First-principles data

compound & symmetry & case & observed & functional & remark & result \\
\hline
Y3Rh9In3Si2 & P-62m & - & - & r²SCAN & - & nearest neighbours (Rh–Si) 2.39 Å; nearest neighbours (Rh–In) 2.71 Å; nearest neighbours (Y–Rh) 2.84 Å \\
SbSiTe3 & R-3 & - & - & GGA-PBEsol & - & density 5.66 g/cm³; energy above competing phases -27 meV/atom \\
In$_2$AlN$_2$As & P3m1 & (0001) in-plane biaxial strain of +1% & - & GAM & - & volume 18.8 Å³ per atom \\
MoWO4Cl4 & Pm & - & - & r2SCAN+rVV10 & - & highest zone-centre vibration of the computed cell 993.8 cm⁻¹; energy of mixing from WO2Cl2 and MoO2Cl2 in the Pmc21 structure 2.376 meV/atom \\
amorphous La50Nb24Zr21Hf5 oxide & - & - & - & r2SCAN+rVV10 & a learned potential made the glass & harmonic heat capacity (100 K) 0.173 J/(g K); harmonic heat capacity (150 K) 0.252 J/(g K); harmonic heat capacity (200 K) 0.309 J/(g K); harmonic heat capacity (250 K) 0.350 J/(g K); harmonic heat capacity (300 K) 0.379 J/(g K); harmonic heat capacity (400 K) 0.415 J/(g K) \\
CaScPdPt & F$\bar{4}$3m & - & - & r²SCAN & - & interband ε2 (0.5 eV) 50; interband ε2 (0.75 eV) 23; interband ε2 (1 eV) 29; interband ε2 (1.25 eV) 21; interband ε2 (1.5 eV) 14; interband ε2 (2 eV) 9.7 \\
La$_2$MoTe$_3$O$_{12}$ & Pnma & - & - & r²SCAN & - & energy above hull 0.0 meV/atom; cohesive energy 5.20 eV/atom; density 5.35 g/cm³; formation energy with spin-orbit coupling -2.169 eV/atom \\
TlGaUBr$_6$ & P$\bar{3}$1c & - & - & r2SCAN+U & - & effective density of valence states at 300 K 1.3e+19 per cm³; distance to the next valence band of its spin 0.17 eV; distance to the valence top of the other spin 0.36 eV \\
LiCu$_2$VO$_4$ & I$\bar{4}$2m & temperature: 600, bands: hse06, carriers: holes, doping: 19 & - & perturbation theory (r2SCAN+U) & - & electronic permittivity, as AMSET was given it 5.7 \\
V$_4$InGeN$_2$ & P$\bar{6}$m2 & - & - & r²SCAN & - & states at the Fermi level 0.47 per eV per atom \\
Bi$_{24}$B$_2$O$_{39}$ & P1 & - & - & r²SCAN & - & energy above hull 35 meV/atom; cohesive energy 4.10 eV/atom; density 9.00 g/cm³; formation energy with spin-orbit coupling -1.206 eV/atom \\
Ti$_8$Al$_4$C$_3$O & P$\bar{3}$m1 & - & - & r²SCAN & - & electrons per atom (filled shells, Ti 3d) 2.8; band centre from the Fermi level (filled shells, Ti 3d) -2.14 eV; electrons per atom (filled shells, Al 3p) 2.4; band centre from the Fermi level (filled shells, Al 3p) -2.69 eV; electrons per atom (filled shells, C 2p) 3.3; band centre from the Fermi level (filled shells, C 2p) -3.42 eV \\
Cs$_2$Mn(CO$_3$)$_2$ & R$\bar{3}$m & - & - & HSE & - & calculated least direct gap 5.58 eV \\
PbTiO$_3$ & Imma & - & PbTiO3 (P4mm): volume = 12.66 Å³/atom (90 K, diffraction) & r²SCAN & - & volume 12.2 Å³ per atom \\
6R-CaSi2 & R-3m & - & - & r²SCAN & - & resistivity times mean free path along worst axis 78.4 ×10⁻¹⁶ Ω m² \\
ordered ZnSe$_{0.5}$S$_{0.5}$ & P$\bar{4}$m2 & vanadium incorporated on the Zn sublattice & - & r2SCAN with HSE06 band edges & - & transition level above valence band (+1/0) 1.55 eV; transition level below conduction band (+1/0) 1.21 eV \\
SiSe$_2$ & P2$_1$/c & - & SiSe2 (Ibam): density = 3.65 g/cm³; SiSe2 (phase not stated): cohesive energy = 3.61 eV per atom (heats of formation) & r2SCAN+rVV10 & - & energy above hull 0.0 meV/atom; cohesive energy 3.91 eV/atom; density 3.87 g/cm³ \\
ZrSnF$_6$ & P2/c & hole carriers & - & r2SCAN + SOC & - & Seebeck coefficient at 600 K (doping 1e+18 per cm³) 686 μV/K; Seebeck coefficient at 600 K (doping 1e+19 per cm³) 489 μV/K; Seebeck coefficient at 600 K (doping 1e+20 per cm³) 297 μV/K; Seebeck coefficient at 600 K (doping 1e+21 per cm³) 138 μV/K \\
Tl2HgSnTe4 & I-42m & - & - & r2SCAN + SOC & The undoped crystal's own electrons and holes change the coefficient by 10 μV/K or more up to 10¹⁸ per cm³ at 300 K, up to 10¹⁹ at 600 K and up to 10²⁰ at 900 K, and the second set's often at heavier doping and lower temperature too. Those values, of which some even have their sign reversed, hang on the gap, and on giving electrons and holes the same relaxation time. r2SCAN usually makes a gap too narrow. HSE06 gives these bands a gap of 0.38 eV & undoped carriers of each sign (300 K) 2.6e+17 per cm³; undoped carriers of each sign (600 K) 4.2e+18 per cm³; undoped carriers of each sign (900 K) 1.6e+19 per cm³ \\
Nd$_2$MoTe$_4$O$_{14}$ & P$\bar{1}$ & - & - & r2SCAN shifted to the HSE06 gap & - & refractive index at long wavelengths 2.01; electronic permittivity 4.06; refractive index at 589 nm 2.07; birefringence at long wavelengths 0.092; birefringence at 589 nm 0.101; Abbe number 27 \\
Ni$_2$AsSe$_3$ & P$\bar{3}$m1 & - & - & r2SCAN+rVV10 & - & magnetic moment 0.00 μB per atom \\
BaMgAgAl & R3m & - & - & r²SCAN & - & colour CIELAB (L*) 74; colour CIELAB (a*) 13; colour CIELAB (b*) 5; colour CIELAB (C*) 14 \\
Ge$_3$Si$_6$C & Imm2 & - & - & PET-OMAD-S (machine-learned potential) & - & lowest optical phonon at the zone centre (negative if imaginary) 75.17 cm⁻¹ \\
KTiTe$_2$(11$\bar{2}$0) surface & R$\bar{3}$m & - & - & r2SCAN+rVV10 & - & work function 3.48 eV \\